Calculated properties

Compound & Symmetry & System & Theory & Remark & Result & measured \\
\hline
Sr2GaNbO6 & C2/m & at 300 K & r2SCAN & - & a-axis phonon thermal conductivity κ$_{ph}$ 4.1 W/(m·K); phonon thermal conductivity along b 4.4 W/(m·K); phonon thermal conductivity parallel to c 4.5 W/(m·K) & - \\
Ca$_2$ZnSbP & P2$_1$/m, No. 11 & - & r²SCAN and r²SCAN+rVV10 & - & largest ω$_{LO}$ among the polar modes 401 cm^-1 & - \\
tetragonal PdS & - & native sulfur interstitial (S$_\text{i}$), in the growth that favours it most & r²SCAN with HSE06 band edges & - & formation energy in the +3 charge state with the Fermi level at the valence band maximum 0.73 eV; formation energy in the +2 charge state with the Fermi level at the valence band maximum 0.45 eV; formation energy in the +1 charge state with the Fermi level at the valence band maximum 1.23 eV; formation energy in the 0 charge state with the Fermi level at the valence band maximum 2.07 eV & - \\
hcp Ho & P63/mmc & (0001) surface & r2SCAN & - & energy of adsorption of H$_2$O (r²SCAN meta-GGA) -0.70 eV; energy of adsorption of NH$_3$ (r²SCAN meta-GGA) -0.82 eV; r²SCAN relative adsorption energy ΔΔE_ads(H$_2$O − NH$_3$) 0.122 eV & - \\
ZrPt$_6$Sn & P4/mmm, No. 123 & tungsten incorporated on the zirconium sublattice (W$_\text{Zr}$), 1 in 4 & r2SCAN & - & ΔE$_{sub}$ 4.2 eV & - \\
TiNbN$_2$ & P4/mmm, No. 123 & - & r2SCAN & - & ρ 6.90 g/cc; formation energy ΔE$_{cp}$ relative to the most competing phases 119 meV atom⁻¹; energy of cohesion 6.69 eV atom⁻¹; total DOS at the Fermi energy 0.44 per eV per atom & - \\
amorphous Te$_{46}$Si$_{20}$Ge$_{19}$As$_{15}$ & - & - & r2SCAN & a learned potential made the glass & static dielectric constant ε$_0$ 19.618 & - \\
film of tetragonal Ta$_2$Ni (110) on tetragonal Ca$_3$BN$_3$ (110) & - & - & r²SCAN+rVV10 & this method failed a lab check: work of separation & separation work 2.88 J m⁻² & - \\
amorphous Te$_{38}$Se$_{37}$Ge$_{25}$ & - & - & r²SCAN+rVV10 & a learned potential made the glass & mass density 4.784 g/cc; modulus of elasticity 16.707 GPa; average atomic coordination 2.543; average nearest-neighbor bond length 2.521 angstrom; formation energy per atom -0.074 eV atom⁻¹ & - \\
Co$_4$AlGe$_3$ & R3, No. 146 & - & r2SCAN & - & bare plasma frequency ω$_{pl}$ 2.69 eV; rms band velocity at the Fermi level 4.02 ×10⁵ m/s; ρ·λ 31.0 ×10⁻¹⁶ Ω m²; lowest Drude plasma frequency 2.60 eV; maximum Drude plasma frequency 2.87 eV; product of bulk resistivity and mean free path (ρ$_{0λ}$) along the optimal axis 25.8 ×10⁻¹⁶ Ω m² & - \\
Sc$_4$RuRh$_3$ & I4/mmm, No. 139 & 99Ru Mössbauer resonance & r2SCAN & - & Ru Mössbauer isomer shift with respect to ruthenium metal -0.16 mm/s; e²qQ for Ru 0.03 mm/s; EFG V$_{zz}$ (Ru) 0.42 ×10²¹ V/m²; η$_Q$(Ru) 0.00 & - \\
Ba2RhPd3Sb4 & P-4m2 & - & r2SCAN & - & spectral reflectance R(λ) at 450 nm 33 %; spectral reflectance R(λ) at 550 nm 41 %; spectral reflectance R(λ) at 633 nm 51 %; spectral reflectance R(λ) at 650 nm 51 % & - \\
MoWTl2O8 & Cmmm & - & PET-OMat-S (machine-learned potential) & - & cell volume per atom 14 Å³ per atom & - \\
GeNb$_2$O$_6$ & R3, No. 146 & - & r2SCAN & - & square of the largest thickness-shear coupling factor k 2.5 %; largest effective e$_{31}$ of a substrate-clamped film 0.88 C m⁻²; maximum harvesting FOM (e$_{31}$,f)²/(ε_0ε_r) 1.6 GPa & - \\
Bi$_2$V$_3$(PO$_4$)$_6$ & P1, No. 1 & - & r²SCAN+U & - & ΔE$_f$ -2.3 eV atom⁻¹ & - \\
Ta6CN2 & P-31m & (0001) surface, ending in 2 N over 3 Ta & r2SCAN & - & workfunction 5.0 eV & - \\
Na$_2$Mn(SO$_4$)$_2$·4H$_2$O & P2$_1$/c, No. 14 & - & r²SCAN+U & - & Pugh ratio (K/G) 1.82; longitudinal acoustic velocity 5.14 km s⁻¹; S-wave velocity V$_S$ 2.89 km s⁻¹; Debye-averaged speed of sound 3.22 km s⁻¹; θ$_{Debye}$ 444 K; κ$_{ph}$,min 1.3 W/(m·K) & - \\
Ba$_2$Tb$_2$Mn$_4$O$_{11}$ & Ibam, No. 72 & - & r²SCAN+U & 4f levels left out & ΔE$_{hull}$ 3 meV atom⁻¹; ρ 6.94 g/cc; M$_{tot}$ (excl. 4f) 0.00 μB per formula unit & - \\
Hf$_2$Sn$_3$S$_6$Se$_4$ & P3m1, No. 156 & at 1 GPa & rev-vdW-DF2 & - & calculated energy band gap 0.6 eV & - \\
CaB$_3$O$_5$(OH) & Pna2$_1$, No. 33 & - & r2SCAN & signs depend on the cell's orientation & piezoelectric coefficient d$_{15}$ 5.6 pC/N; piezoelectric coefficient d$_{24}$ -0.3 pC/N; piezoelectric coefficient d$_{31}$ 0.0 pC/N; piezoelectric coefficient d$_{32}$ -1.5 pC/N; piezoelectric coefficient d$_{33}$ 4.9 pC/N & - \\
SrGeOSe2 & P212121 & - & r2SCAN & - & rate of change of the band gap with pressure -2.5 meV/GPa; calculated volumetric deformation potential of the energy gap 0.06 eV; calculated slope of the minimum direct gap vs. ln(V/V$_0$) 0.06 eV; bulk modulus −V(∂P/∂V) 24.4 GPa & - \\
amorphous La$_2$O$_3$-Ta$_2$O$_5$-BaO (molar ratio 53.8:34.9:11.3) & - & - & r²SCAN+rVV10 & a learned potential made the glass; this method failed its lab check; its conductivities tend to be low & thermal conductivity at 100 K from Allen-Feldman theory 0.379 W/(m·K); thermal conductivity at 150 K from Allen-Feldman theory 0.495 W/(m·K); thermal conductivity at 200 K from Allen-Feldman theory 0.577 W/(m·K); thermal conductivity at 250 K from Allen-Feldman theory 0.634 W/(m·K); thermal conductivity at 400 K from Allen-Feldman theory 0.723 W/(m·K); thermal conductivity at 500 K from Allen-Feldman theory 0.749 W/(m·K) & - \\
Heusler TaCo$_2$Al & - & - & WC & - & N(E) within ~0.2 eV of E$_F$ 0.376 states/eV per atom; avg. Fermi velocity v$_F$ 3.099 10⁵ m/s; spin polarization near E$_F$ 31.33 %; maximum spin magnetic moment on a single atom 0.980 μB; magnetocrystalline anisotropy energy (positive for an easy axis) 0.000 meV atom⁻¹; magneto-crystalline anisotropy energy (MAE) per volume (positive values favour an easy axis) 0.000 MJ/m³ & ordered moment = 0.75 μB (for Co) \\
Sc$_5$AgGa$_4$ & P4/mmm, No. 123 & - & r2SCAN & - & absorption cross section per unit volume of a small sphere in water from 400 to 700 nm 15 μm²/μm³; absorption cross section per unit volume of a small sphere in water from 700 to 1350 nm 3.8 μm²/μm³ & - \\
SrPbCdO$_2$Br$_2$ & Cm, No. 8 & - & HSEsol & - & electron effective mass m* 0.68 mₑ & - \\
CsSnSb & P6$_3$mc, No. 186 & - & PBEsol+D3(BJ) & - & calculated energy band gap 0.4 eV & - \\
SnS$_2$ & R$\bar{3}$m, No. 166 & at 3 GPa & SevenNet-l3i5+D3(BJ) (machine-learned potential) & - & cell volume per atom 21 Å³ per atom & - \\
BaGd2Si2S8 & Cc & - & r2SCAN & - & average Bader volume per Ba atom 27.0 Å³; average Bader volume per Gd atom 17.4 Å³; average Bader volume per Si atom 5.4 Å³; average Bader volume per S atom 30.3 Å³ & - \\
LaMgPt2 & R-3m & - & r2SCAN & - & unscreened Drude ħω_p 4.31 eV; minimum unscreened plasma energy over polarizations 3.50 eV; lowest plasmon energy 11.67 eV; negative of the ratio of the real to the imaginary part of the permittivity at 633 nm 0.03; α$_s$ (opaque sample) 43 %; visible light transmittance of a 10 nm film 29 % & - \\
Hf3Zr3MnBi2 & P-62m & - & r2SCAN & metallic, and in good metals electrons carry most of the heat & Pugh ratio (K/G) 1.88; longitudinal acoustic velocity 4.11 km s⁻¹; S-wave velocity V$_S$ 2.29 km s⁻¹; Debye-averaged speed of sound 2.55 km s⁻¹; θ$_{Debye}$ 270 K; κ$_{ph}$,min 0.61 W/(m·K) & - \\
diopside-type CaMgGe$_2$O$_6$ & - & lithium incorporated on the magnesium sublattice (Li$_\text{Mg}$) & r²SCAN with HSE06 band edges & - & emission FWHM at 300 K for electron capture in charge state 0 0.70 eV & - \\
CoSeO3·H2O & No. 14 & - & r²SCAN+U+rVV10 & - & out-of-plane distance between a layer's outermost nuclei 3.88 angstrom; interlayer distance in the bulk crystal 6.39 angstrom; closest interlayer contact distance 3.03 angstrom & - \\